Measured properties

CuPHO4 (R-3, hexagonal axes, Z = 18, 183 K, diffraction) | experimental | volume of the conventional unit cell 1488 Å³, or 11.81 Å³ per atom
ZrRh (Pm-3m, Z = 1, diffraction) | experimental | volume of the conventional unit cell 35.77 Å³, or 17.89 Å³ per atom
C2H5N4Cl (P21, Z = 2, 293 K, diffraction) | experimental | volume of the conventional unit cell 270.7 Å³, or 11.28 Å³ per atom
YIr2Si2 (P4/nmm, Z = 2, powder XRD) | experimental | volume of the conventional unit cell 162.3 Å³, or 16.23 Å³ per atom
CsSnI3 (β, tetragonal, P4/mbm, Z = 2, phase stable between 351 and 426 K) | experimental | volume of the conventional unit cell 481.8 Å³, or 48.18 Å³ per atom
Ag2SO4 (Fddd, 56 atoms per cell, diffraction) | experimental | volume of the conventional unit cell 759.2 Å³, or 13.56 Å³ per atom
MnInPd2 (Fm-3m, 16 atoms per cell, polycrystal, X-ray diffraction) | experimental | volume of the conventional unit cell 258.8 Å³, or 16.18 Å³ per atom
Bi12GeO20 (cubic, I23, Z = 2, single crystal) | experimental | volume of the conventional unit cell 1044 Å³, or 15.81 Å³ per atom
Ni5P4 (Ni5P4 type, P63mc, Z = 4, in Ni-P-Sn sample annealed at 200 °C, XRD) | experimental | volume of the conventional unit cell 440.7 Å³, or 12.24 Å³ per atom
KMgF3 (cubic perovskite, Pm-3m, 5 atoms per cell) | experimental | volume of the conventional unit cell 63.47 Å³, or 12.69 Å³ per atom
Li3P (Na3As type, P63/mmc, Z = 2) | experimental | volume of the conventional unit cell 120.1 Å³, or 15.01 Å³ per atom
N2H10ZnC4O10 (C2/c, 108 atoms per cell, 293 K, diffraction) | experimental | volume of the conventional unit cell 961.7 Å³, or 8.90 Å³ per atom
YbMn2Sb2 (trigonal CaAl2Si2-type, P-3m1, Z = 1, 300 K, powder XRD) | experimental | volume of the conventional unit cell 132.2 Å³, or 26.45 Å³ per atom
VSi2 (hexagonal, CrSi2 type, P6222, 9 atoms per cell) | experimental | volume of the conventional unit cell 114.6 Å³, or 12.73 Å³ per atom
UPt3 (hexagonal MgCd3-type, P63/mmc, 8 atoms per cell, X-ray diffraction) | experimental | volume of the conventional unit cell 140.8 Å³, or 17.59 Å³ per atom
KTiH2S2O9 (P21/m, Z = 2, 150 K, diffraction) | experimental | volume of the conventional unit cell 356.3 Å³, or 11.88 Å³ per atom
Cd(BH4)2 (P42nm, 22 atoms per cell, powder X-ray diffraction) | experimental | volume of the conventional unit cell 201.4 Å³, or 9.15 Å³ per atom
FeO (cubic, Fm-3m, 8 atoms per cell) | experimental | volume of the conventional unit cell 81.8 Å³, or 10.23 Å³ per atom
ErMn2 (MgZn2 type, P63/mmc, Z = 4, X-ray powder diffraction) | experimental | volume of the conventional unit cell 208.2 Å³, or 17.35 Å³ per atom
InH2C6S4I4N2 (Pnma, Z = 4, 120 K, diffraction) | experimental | volume of the conventional unit cell 1709 Å³, or 22.49 Å³ per atom
Cr2MnS4 (spinel, Fd-3m, Z = 8) | experimental | volume of the conventional unit cell 1021 Å³, or 18.23 Å³ per atom
ZrSiS (P4/nmm, Z = 2, diffraction) | experimental | volume of the conventional unit cell 101.7 Å³, or 16.95 Å³ per atom
K2ZnF4 (I4/mmm, Z = 2, 298 K, powder X-ray diffraction) | experimental | volume of the conventional unit cell 215.7 Å³, or 15.41 Å³ per atom
MgCO3 (R-3c, hexagonal axes, Z = 6, diffraction) | experimental | volume of the conventional unit cell 279.7 Å³, or 9.32 Å³ per atom
Al3Pb5F19 (I4cm, 108 atoms per cell, 160 K, diffraction) | experimental | volume of the conventional unit cell 1445 Å³, or 13.38 Å³ per atom
CoP2O6 (C2/c, Z = 8, diffraction) | experimental | volume of the conventional unit cell 852.6 Å³, or 11.84 Å³ per atom
CsAlBr4 (Pnma, 24 atoms per cell, 293 K, diffraction) | experimental | volume of the conventional unit cell 913.2 Å³, or 38.05 Å³ per atom
NpFe4P12 (filled skutterudite, Im-3, 34 atoms per cell) | experimental | volume of the conventional unit cell 469.1 Å³, or 13.80 Å³ per atom
CoP2O6 (C2/c, 72 atoms per cell, diffraction) | experimental | volume of the conventional unit cell 852.6 Å³, or 11.84 Å³ per atom
TlFeSe2 (C2/m, 16 atoms per cell, diffraction) | experimental | volume of the conventional unit cell 412 Å³, or 25.75 Å³ per atom
C6H10O4NF (P-1, 44 atoms per cell, 120 K, diffraction) | experimental | volume of the conventional unit cell 399.3 Å³, or 9.07 Å³ per atom
HgBa2CuO4 (Hg-1201, P4/mmm, 8 atoms per cell, X-ray powder diffraction) | experimental | volume of the conventional unit cell 143.5 Å³, or 17.93 Å³ per atom